Calculated properties

With DD-RSH-CAM, we obtain for Al on Zn's site in Cu2ZnSnSe3S (space group P1) an E(+1/0) - E_VBM of 1.21 eV and an E_CBM - E(+1/0) of 0.00 eV.

With r²SCAN, we obtain for K3Ta3Si2O13 (space group P-62m) an energy above the convex hull of 6 meV atom⁻¹, a cohesive energy of 6.44 eV atom⁻¹, a density of 5.50 g/cc and a ΔE_f with SOC of -2.975 eV atom⁻¹.

Calculations on Sr2AgIn (space group P21/m) with r²SCAN yield a shortest Ag–In distance of 2.85 Å and a shortest Sr–Ag distance of 3.31 Å.

With GGA-PBEsol, we obtain for trigonal GaAlBP₃ (space group P3m1) (remark: doubtful) a static k value of 11.

Calculations on monoclinic FeO (space group C2/c) with HSE06 (remark: without scattering by spins) yield a κ_lat (a axis, 300 K, HSE06 BTE) of 8.09 W/m-K, a HSE06-BTE κ_l ∥ b at room temperature of 8.95 W/m-K, a κ_L,c (300 K, BTE, HSE06) of 6.36 W/m-K, an isotopically pure mean κ_L at room temperature (HSE06, BTE) of 8.16 W/m-K and a lattice thermal conductivity along the most conductive direction at room temperature from the Boltzmann transport equation with HSE06 of 9.39 W/m-K. Experiment gives FeO (wustite, Fm-3m) a thermal conductivity of 10 W/(m K) (296 K).

With r²SCAN, we obtain for orthorhombic TaNb₂W₂ (space group Cmcm) an Im ε_inter at ħω = 3 eV of 20 and an Im ε_inter at ħω = 5 eV of 23.

Calculations on zincblende CdS with LDA yield a bulk modulus of 64 GPa. As measured, CdS (P63mc) has a bulk modulus of 64.3 GPa.

With r²SCAN+rVV10, we obtain for LiTl2InCl6 (space group Fm-3m) a volume per atom of 25 Å3/atom.

With r²SCAN, we obtain for trigonal HfTi₈PbSi₂C₆ (space group P-3m1) a calculated electronic band gap of 0.0 eV.

With r²SCAN+rVV10, we obtain for Cs2CaCdBi2 (space group P-4m2) a Pugh's ductility index (B/G) of 2.15, a longitudinal sound velocity of 2.34 km/s, a shear sound velocity of 1.26 km/s, an average speed of sound of 1.40 km/s, a Debye temperature of 122 K and a minimum lattice contribution to the thermal conductivity of 0.23 W/m-K.

With a dielectric-dependent hybrid + SOC, we obtain for the LaScO₃/Sr₀.₅Ca₀.₅ZrO₃ interface, pseudomorphic on LaScO₃(001) (remark: this method failed a lab check: barrier for electrons) a conduction-band offset (second layer minus the first layer) of -0.735 eV.

With r²SCAN+rVV10, we obtain for orthorhombic Cs₃Sr₂Br₄Cl₃ (space group Imm2) an electric field gradient V_zz at Sr of 2.13 ×10²¹ V/m², a Sr quadrupolar asymmetry parameter η_Q of 0.30, a magnitude of e²qQ/h at the Sr site of 15.7 MHz and a highest nuclear quadrupole resonance frequency of strontium of 2.60 MHz.

Calculations on Pb_Ge in rhombohedral Li₂BaCd₂Ge₂ (space group R-3m) (1/8 substitution) with r²SCAN yield a substitutional energy of 0.2 eV.

Calculations on monoclinic Pb₂VO₂(SeO₃)₂Cl (space group P2₁) (at the r2SCAN geometry) with r²SCANh yield a calculated E_g (direct) of 2.40 eV.

With r²SCAN0, we obtain for α-Fe₂SiO₄ a volume per atom of 11 Å3/atom. As measured, it has a volume of 10.78 Å³/atom (296 K, diffraction).

Calculations on tetragonal AuIn₅ (space group P4/mmm) with PET-OMat-S (machine-learned potential) yield a formation energy of -0.1 eV atom⁻¹.

With HSE06, we obtain for tetragonal MgLaPd₂Ga (space group I-4m2) a density of states within about 0.2 eV of the Fermi energy of 0.478 states/eV per atom.

With r²SCAN, we obtain for the (10-10) surface of Ba4Nb2O9 (space group P63/m) a surface energy per unit area of 0.8 J/m2.

Calculations on interstitial O in Bi2O2(SeO4) (space group Ccce) with HSE06 yield an E(+2/+1) - E_VBM of 0.29 eV, an E_CBM - E(+2/+1) of 3.24 eV, an E(+1/0) - E_VBM of 0.70 eV, an E_CBM - E(+1/0) of 2.83 eV, an E(0/-2) - E_VBM of 2.04 eV and an E_CBM - E(0/-2) of 1.49 eV.

With r²SCAN, we obtain for tetragonal MgIn₂O₄ (space group P4₁22) a vibrational Helmholtz energy A_vib at 50 K of 64 meV atom⁻¹, a vibrational Helmholtz energy A_vib at 100 K of 63 meV atom⁻¹, a vibrational Helmholtz energy A_vib at 200 K of 54 meV atom⁻¹, a vibrational Helmholtz energy A_vib at 298 K of 38 meV atom⁻¹, a vibrational Helmholtz energy A_vib at 600 K of -48 meV atom⁻¹ and a vibrational Helmholtz energy A_vib at 1000 K of -217 meV atom⁻¹.

With r²SCAN, we obtain for orthorhombic In₃AlP₃Sb (space group Pmm2) (+3% biaxial strain parallel to (100), zero out-of-plane strain) a strain energy per atom of 21.65 meV atom⁻¹ and a half-trace of the in-plane stress tensor (compression negative) of 4.091 GPa.

Calculations on tetragonal ordered Si₀.₁Ge₀.₉ (space group I-4m2) (+1.6% axial strain in the [110] direction) with r²SCAN0 yield a volume per atom of 22 Å3/atom.

With r²SCAN, we obtain for tetragonal Na₂U₂SiO₈F₂ (space group I4₁/amd) a number of electrons in occupied 2p states per O atom of 4.7, a mean energy of the filled oxygen 2p states measured from the valence band edge of -2.28 eV, a number of electrons in occupied 2p states per F atom of 5.6 and a mean energy of the filled fluorine 2p states measured from the valence band edge of -2.81 eV.

Calculations on trigonal CrSeCl (space group P3m1) with r²SCAN+rVV10 yield an electric field gradient V_zz at Cl of -0.78 ×10²¹ V/m², a Cl quadrupolar asymmetry parameter η_Q of 0.00, a magnitude of e²qQ/h at the Cl site of 1.55 MHz and a highest nuclear quadrupole resonance frequency of chlorine of 0.773 MHz.